Computed values

r2SCAN meta-GGA predicts that BaMgF₆ [C2/m, #12] has a Mg quadrupolar coupling constant C_Q (absolute value) of 12.2 MHz and a position of the highest-frequency peak in the magnesium NQR spectrum of 3.64 MHz.

r2SCAN meta-GGA gives MgNb5Rh6 [P2/m] a maximum ρλ over the transport axes of 26.1 ×10⁻¹⁶ Ω m².

In experiments on BaYAgSe3 (Cmcm), the volume is 26.36 Å³/atom (diffraction). r2SCANh predicts that BaYAgSe₃ [Cmcm, #63] has a cell volume per atom of 27.2 Å^3/atom.

r2SCAN+rVV10 gives P63mc BeO(10-10) on P42/mnm RuO2(101) (remark: an idealized interface; this method failed its lab check) an inverse areal capacitance of the interface with ions free to relax of -1.0 m²/F and an added EOT (electronic + ionic response) of -0.3 Å.

r2SCAN+rVV10 gives a (010)-oriented double perovskite La₂ZnTiO₆ surface a surface formation energy of 1.39 J/m2.

HSE06 hybrid DFT predicts that ZrRhSb [F-43m] has a total magnetic moment per atom of 0.00 Bohr magnetons per atom.

r2SCAN+U predicts that LuWO₄ [I4₁/a, #88] (remark: has imaginary modes; without LO-TO splitting) has a highest phonon wavenumber at q = 0 (without LO–TO splitting) of 834 cm^-1.

PET-MAD-S 1.6 (machine-learned potential) predicts that Cd substituting for Mg in Mg2LaZn3 [P6/mmm] (1 in 12) has a substitution energy E_sub of -0.11 eV.

HSE06 hybrid DFT gives the (100) surface of Mg3La2Pd2 [C2/m] (9.6 Å film) a work function φ of 2.90 eV.

r2SCAN meta-GGA gives K2Ge4O7 [P-3m1] a shear modulus μ of 32.0 GPa, an E of 80.9 GPa, a lateral contraction ratio ν of 0.27, a theoretical density of 3.79 g cm⁻³, an incompressibility K of 49.3 GPa and a Ranganathan–Ostoja-Starzewski anisotropy index of 2.0.

rMS-RPBEl predicts that Al₆N₃P₂As [Pmm2, #25] (16 GPa) has a density of states N(E) averaged over approximately E_F ± 0.4 eV of 0.103 states/eV per atom.

r2SCAN meta-GGA gives SrMg₃Rh [Pm3̄m, #221] a g(E_F) of 0.54 per eV per atom.

HSE06 hybrid DFT predicts that B₃N₂ [I4̄3d, #220] has a formation energy from the elements of -0.47 eV per atom.

r2SCAN+rVV10 predicts that BaPr₃Cu₄ [Pmmm, #47] has a theoretical density of 6.37 g cm⁻³, an E_compound − E_competing phases of 57 meV atom⁻¹ and a total DOS at the Fermi energy of 0.99 per eV per atom.

GGA-PBEsol gives Co₂Cu₅Ni₅ [C2/m, #12] (+1.5% (001) biaxial strain) a cell volume per atom of 10.9 Å^3/atom.

r2SCAN with spin–orbit coupling predicts that Na₂PdH₂ [I4/mmm, #139] (remark: The undoped crystal's own electrons and holes change the coefficient by 10 μV/K or more up to 10²⁰ per cm³ at 300 K, up to 10²¹ at 600 K and up to 10²¹ at 900 K, and the second set's often at heavier doping and lower temperature too. Those values, of which some even have their sign reversed, hang on the overlap, and on giving electrons and holes the same relaxation time. r2SCAN can close a real gap. HSE06 gives these bands no gap) has an intrinsic carrier concentration at room temperature of 2.9e+20 cm^-3, an intrinsic carrier concentration at 600 K of 3.2e+20 cm^-3 and an intrinsic carrier concentration at 900 K of 3.6e+20 cm^-3.

r2SCAN meta-GGA predicts that langasite-type La₃Ga₅HfO₁₄ has a cell volume per atom of 13.4 Å^3/atom.

r2SCAN with HSE06 band edges gives a V_O center in scheelite-type RbIO₄ (remark: further charges may be stable) a number of unpaired electrons in the +1 charge state of 1 and a number of unpaired electrons in the 0 charge state of 0.00.

r2SCAN meta-GGA predicts that Ag₈Al₃ [C2/m, #12] has a mean Bader effective charge Q_B of Ag of -0.39 e and a mean Bader effective charge Q_B of Al of 1.04 e.

PET-OMAD-S (machine-learned potential) predicts that Ta₄AlW₅ [P4/mmm, #123] has an elastic stiffness coefficient c44 of 68.45 GPa, a ν (Hill average) of 0.358, an aggregate compressional wave velocity V_P of 4.366 km s⁻¹, a v_t (polycrystal) of 2.052 km s⁻¹ and an elastic Debye temperature θ_D of 271.4 K.

r2SCAN+rVV10 predicts that Ni₂SnTe₂ [P6₃/mmc, #194] has a shear modulus μ of 26.6 GPa, an E of 69.2 GPa, a lateral contraction ratio ν of 0.30, a theoretical density of 7.90 g cm⁻³, an incompressibility K of 49.9 GPa and a Ranganathan–Ostoja-Starzewski anisotropy index of 0.76.

PBE0 predicts that C on O's site next to Sn on Ga's site in β-Ga2O3 [C2/m] (remark: C_O–Sn_Ga(+5) may not be converged) has an E_bind ((C_O–Sn_Ga)⁵⁺ from C_O⁴⁺ + Sn_Ga⁺, isolated defects minus complex) of -0.99 eV.

Boltzmann equation in r2SCAN predicts that Y₂Sc₄O₉ [P6₃cm, #185] (temperature: 300) has a κ_l,avg at room temperature (r²SCAN) of 6.8 W/mK, a worst-direction phonon thermal conductivity k_ph at room temperature (Boltzmann transport, r2SCAN) of 6.78 W/mK, a lattice thermal conductivity anisotropy ratio κ_max/κ_min at room temperature (BTE, r2SCAN) of 1.00, an average phonon linewidth-to-frequency ratio at room temperature from the Boltzmann transport equation with r2SCAN of 2.11 % and a coherence fraction κ_C/(κ_P + κ_C) at room temperature from r2SCAN BTE calculations of 11.03 %.

r2SCAN+SOC gives Ti2Si3Nb2C7 [Cm] a density of states N(E) averaged over approximately E_F ± 0.4 eV of 0.274 states/eV per atom.